DFT results

PBEsol gives MgNiP [P-6m2, #187] an elastic constant C13 of 53.02 GPa, an elastic constant C33 of 107.7 GPa, an elastic constant C44 of 30.29 GPa, a Drude plasma energy (mean over directions) of 6.184 eV, a Drude plasma energy (in the basal plane) of 6.717 eV and a Drude plasma energy (along c) of 4.947 eV. r2SCAN gives BaPdAg2Ga4 [R-3m] a plasma frequency of 5.11 eV, a rms Fermi velocity of 7.06 ×10⁵ m/s, a resistivity times mean free path of 14.3 ×10⁻¹⁶ Ω m², a lowest plasma frequency of 2.07 eV, a highest plasma frequency of 6.09 eV and a resistivity times mean free path along best axis of 10.4 ×10⁻¹⁶ Ω m². r2SCAN predicts that Mg₃Pt₃In₂ [P6₃/mcm, #193] has a states at the Fermi level of 0.35 per eV per atom. WC gives K2HgSe [Fm-3m] a hole mass (harmonic mean over directions) of 0.597 m_e. r2SCAN gives IrSbTe [P2₁3, #198] a bulk modulus of 134 GPa. HSE06 gives MgMnF₆ [R-3, #148] a sizes of the largest moments within atomic spheres (Mn) of 2.52 μB. r2SCAN gives Mg₆HfO₈ [Fm-3m, #225] an energy above hull of 120 meV/atom, a cohesive energy of 5.64 eV/atom, a density of 4.78 g/cm³ and a formation energy with spin-orbit coupling of -3.019 eV/atom. r2SCAN predicts that KLiCdO₂ [P3m1, #156] has a volume of 14.6 Å³/atom. HSE06 predicts that BaLaAuSeS₂ [Cmcm, #63] has a calculated band gap of 2.43 eV. r2SCAN predicts that Sc₈CSe₃S₃ [R-3m, #166] has a highest NQR line (S) of 0.690 MHz. Experimentally, HfB2 (P6/mmm) has a formation enthalpy of -336.1 kJ/mol, or -1.161 eV/atom. HSE06, corrected for spin-orbit coupling gives AlB2-type HfB₂ a formation energy of -1.09 eV/atom. r2SCAN gives MgRh₄Ga₃ [R-3m, #166] a states at the Fermi level of 0.19 per eV per atom.